Calculated properties

Calculations on the Fe-Co-Pd compound Fe3Co2Pd (space group P4/mmm, No. 123) with EAM (force field) (remark: doubtful: it relaxed to a cell whose proportions differ from the given one's by over 8%) yield a bulk modulus B of 181 GPa.

With r2SCAN, we obtain for 4H-SiC with an amorphous Ga0.7Al0.3O0.91N0.39 overlayer (remark: a learned potential made the glass) a dielectric layer mass density of 4.354 g/cm3 and an electronic dielectric constant of the gate insulator of 3.666.

With r2SCAN, we obtain for the calcium copper phosphide CaCu8P4 (space group I4/m, No. 87) a volume per atom of 14.6 Å3/atom.

Calculations on the K-Pt-Sn compound K2Pt2Sn (space group Immm, No. 71) with r2SCAN+rVV10 yield a rigidity modulus of 22 GPa and a Young's modulus of 58 GPa.

Calculations on Cu2V2O7 (space group P-1) with r2SCAN yield a stiffness matrix element C11 of 161 GPa, a stiffness matrix element C12 of 68.0 GPa, a stiffness matrix element C13 of 70.5 GPa, a stiffness matrix element C22 of 102 GPa, a stiffness matrix element C23 of 51.9 GPa and a stiffness matrix element C33 of 122 GPa.

Calculations on the lanthanum iron boride LaFe2B2 (space group I4/mmm, No. 139) with r2SCAN yield a principal component of the electric field gradient at the lanthanum site of -22.4 ×10²¹ V/m², an asymmetry parameter of the electric field gradient at La of 0.00, an absolute value of the nuclear quadrupole coupling constant of lanthanum of 112 MHz, a highest-frequency La NQR line of 24.0 MHz, a principal component of the electric field gradient at the iron site of 3.56 ×10²¹ V/m² and an asymmetry parameter of the electric field gradient at Fe of 0.00.

Calculations on InGa3Al (space group C2/m) with r2SCAN yield a ΔEf of 0.10 eV atom⁻¹.

Calculations on the aluminum indium tin oxide Al2In2SnO8 (space group C2/m, No. 12) with PBEsol yield a static relative permittivity of 9.0.

With r2SCAN, we obtain for melilite-type Ba2ZnGe2O7 (remark: signs depend on the cell's orientation) a NLO coefficient d14 of -0.08 pm/V.

Calculations on Sn2Ge2SSe3 (space group Pm, No. 6) (+3% biaxial strain in the (001) plane) with r2SCAN+rVV10 yield an a-axis lattice constant of 4.673 angstrom, a lattice parameter b of 4.034 angstrom, a cell parameter along the c axis of 10.96 angstrom, a density of 5.240 g/cm3, an avg. NN distance rNN of 2.607 angstrom and a minimum distance from Sn to its nearest neighbors of 2.617 angstrom.

Calculations on monolayer MoS2 with an amorphous Ti0.9Sm0.1O1.19N0.51 overlayer with dielectric-dependent PBE0 (remark: a learned potential made the glass; this method failed its lab check; 4f levels left out) yield a calculated band-gap energy of the gate insulator of 3.243 eV.

Calculations on K2NiF4-type calcium orthogermanate (+1.5% biaxial strain in the (100) plane, other dimensions held) with PBEsol+D3 yield an electron effective mass m* of 0.40 m_e.

Calculations on the calcium tin nitride Ca2SnN (space group Cmcm, No. 63) with r2SCAN yield a tin 5s occupation number per atom of 1.6, a band center ε_5s − EF of occupied Sn states of -7.32 eV, a tin 5p occupation number per atom of 3.0, a band center ε_5p − EF of occupied Sn states of -2.43 eV, a nitrogen 2p occupation number per atom of 4.8 and a band center ε_2p − EF of occupied N states of -1.51 eV.

Calculations on FeGeOTe (space group P212121, No. 19) with r2SCAN yield a TN of 317 K, a molecular-field ordering temperature of 465 K, a Curie–Weiss temperature of -510 K, a spin wave (SW) bandwidth WSW of 64 meV, a maximum magnon velocity of 32 km/s and a minimum magnon velocity v_min of 23 km/s.

Calculations on V2CP MAX phase (space group P63/mmc, No. 194) with r2SCAN yield a principal component of the electric field gradient at the phosphorus site of -3.34 ×10²¹ V/m² and an asymmetry parameter of the electric field gradient at P of 0.00.

With r2SCAN, we obtain for beta-magnesium silicide a heat capacity per unit mass at 300 K of 0.893 J/(g K).

Calculations on the interface between PdCu3 and AlN (000-1) with r2SCAN with HSE06 band edges (remark: this method failed its lab check) yield an n-type SBH of 3.56 eV and a p-type SBH of 2.04 eV.

With r2SCAN+U, we obtain for the lithium thallium chromium chloride LiTl3Cr2Cl9 (space group P-3m1, No. 164) a VBM offset between the two spin channels of 1.80 eV and a spin splitting between the conduction band edges of 2.20 eV.

Experimentally, MgSiP2 (I-42d) has a band gap of 2.2 eV. With BLYP, we obtain for chalcopyrite magnesium silicon phosphide (space group I-42d, No. 122) a calculated minimum direct energy gap of 1.73 eV.

Calculations on the barium palladium silver antimonide Ba2Pd6AgSb (space group C2/m, No. 12) with r2SCAN yield a calculated band gap of 0.00 eV.

Experimentally, CO2 (solid, Pa-3) at ambient pressure has a density of 1.53 g/cm³ (solid). Calculations on carbon dioxide (CO2) (space group P42/mnm, No. 136) (at 0.5 GPa) with HSE06+D3 yield a cell parameter along the c axis of 4.743 angstrom, a density of 1.704 g/cm3, an avg. NN distance rNN of 1.162 angstrom, a minimum distance from O to its nearest neighbors of 1.162 angstrom, a longest center-to-vertex distance in the O coordination polyhedron of 1.162 angstrom and a volume change of -5.680 %.

Calculations on the Sc-Ag-Zn compound ScAg7Zn5 (space group Imm2, No. 44) with r2SCAN yield a smallest zinc–zinc separation d_min of 2.54 angstrom, a minimum Ag–Zn interatomic distance of 2.64 angstrom and a minimum Sc–Ag interatomic distance of 3.14 angstrom.

Calculations on the strontium calcium selenide SrCa2Se3 (space group Immm, No. 71) with r2SCAN+rVV10 yield a Pugh's ratio B/G of 1.48, a P-wave velocity VP of 4.87 km/s, a shear-wave speed cs of 2.90 km/s, a vm of 3.21 km/s, a θ_Debye of 317 K and an amorphous limit of the lattice thermal conductivity of 0.65 W/m-K.

With HSE06, we obtain for BaCaH2O2At2 (space group Cm, No. 8) an a-axis lattice constant of 12.76 angstrom, a lattice parameter b of 4.422 angstrom, a cell parameter along the c axis of 7.811 angstrom, a density of 5.057 g/cm3, an avg. NN distance rNN of 1.893 angstrom and an interaxial angle β in the conventional cell of 109.8 °.